First-principles data

| Formula | Space group | System | Method | Remark | Result | experiment |
|---|---|---|---|---|---|---|
| Hg2Ge2AsP3 | C2 | Ge vacancy, in the growth that favours it most | r²SCAN with HSE06 band edges | - | formation energy (EF = Eg/2) 1.10 eV | - |
| amorphous 71.8SiO2-19.2La2O3-9Al2O3 (mol%) | - | - | hybrid DFT (HSE06) | a learned potential made the glass | theoretical Eg (with band tails) 5.706 eV | - |
| EuLu2Se3 | P-3m1, #164 | - | DFT (r2SCAN) | - | E_f -1.97 eV per atom | - |
| ordered InSi0.5Ge0.5S3 | Cm, #8 | - | rVV10 | - | average distance from Si to its 4 nearest neighbors 2.193 angstrom | - |
| hexagonal gallium sesquisulfide | P61, #169 | - | DFT (r2SCAN) | - | bulk modulus 38 GPa | Ga2S3 (Cc): bulk modulus = 47 GPa (powder, high-pressure X-ray diffraction) |
| In2S3 (indium sulphide) | Cmc21, #36 | - | r²SCAN+rVV10 | - | conduction-band effective mass along a 0.18 mₑ; electron effective mass along the c axis 0.19 mₑ; effective electron mass in the b direction 0.20 mₑ | - |
| SrSnSe2 | Pmc21, #26 | - | r²SCAN+rVV10 shifted to the HSE06 gap | - | theoretical absorption onset energy minus bandgap 0.21 eV; direct absorption edge (α = 10 μm⁻¹) 1.60 eV; linear absorption coefficient (direct transitions, 589 nm) 22 per μm; ideal solar cell efficiency η (thickness L = 0.5 μm, direct absorption) 18.4 % | - |
| HoCsSe2 | R-3m, #166 | - | DFT (r2SCAN) | - | maximum local spin moment 3.719 μB | - |
| NaAuNpTe3 | Cmcm | - | r²SCAN+rVV10 | - | electron DOS mass mde 4.6 mₑ; CB effective density of states at room temperature 2.5e+20 per cm³; CB1–CB2 separation within the CBM spin channel 0.00 eV; hole mass 1.3 mₑ; valence band DOS mass 3.7 mₑ; effective valence band density of states (300 K) 1.8e+20 per cm³ | - |
| Ni3In2Sn | P6/mmm, #191 | - | PBEsol+SOC | - | critical temperature Tc (Coulomb pseudopotential μ* = 0.10) 0.00 K; critical temperature Tc (Coulomb pseudopotential μ* = 0.16) 0.00 K | - |
| NiIrO4 | Cmmm, #65 | - | hybrid DFT (HSE06) | - | theoretical smallest direct gap 0.85 eV | - |
| BaSrMnS3 | Pnma, #62 | - | r²SCAN+rVV10 | - | effective electron mass in the b direction 0.52 mₑ; conduction-band effective mass along a 0.64 mₑ; electron effective mass along the c axis 0.86 mₑ | - |
| Zr2RhZn | P4/mmm, #123 | - | DFT (r2SCAN) | - | average Zr Bader charge 1.40 e; average Rh Bader charge -1.85 e; average Zn Bader charge -0.95 e | - |
| ZnSiO3 (zinc metasilicate) | Ibam, #72 | electrons in the conduction band | HSE06+SOC | - | highest power factor normalised by the relaxation time at room temperature 2.8 ×10¹⁰ W/(m K² s); highest power factor normalised by the relaxation time at 600 K 7.7 ×10¹⁰ W/(m K² s); highest power factor normalised by the relaxation time at 900 K 14 ×10¹⁰ W/(m K² s) | - |
| GaN covered by Sc0.8La0.2O1.5 | - | - | r²SCAN with hybrid band edges | a learned potential made the glass; this method failed a lab check: barrier for electrons | conduction-band offset ΔEc (Sc0.8La0.2O1.5 minus GaN) 1.60 eV | - |
| TlPbScCl6 | P-31c, #163 | - | r²SCAN+rVV10 | - | ΔE(VB1–VB2) 0.00 eV | - |